Calculated properties

Al₂Ni₉Hf (P4/mmm, No. 123) by r2SCAN => ħω_p 2.82 eV, Fermi-surface rms average of vF 2.37 ×10⁵ m/s, product of resistivity and mean free path 19.0 ×10⁻¹⁶ Ω m², smallest intraband plasma frequency 2.49 eV, largest intraband plasma frequency 2.97 eV, figure of merit ρλ along the optimal transport axis 16.5 ×10⁻¹⁶ Ω m²
Sb₂SeS₂ (C2/m, No. 12) by r2SCAN with spin–orbit coupling => electronic band gap at the r2SCAN+SOC level 1.07 eV; vs observed: Sb2SeS2 (alloy, Pnma): band gap 1.42 eV (film, optical transmission)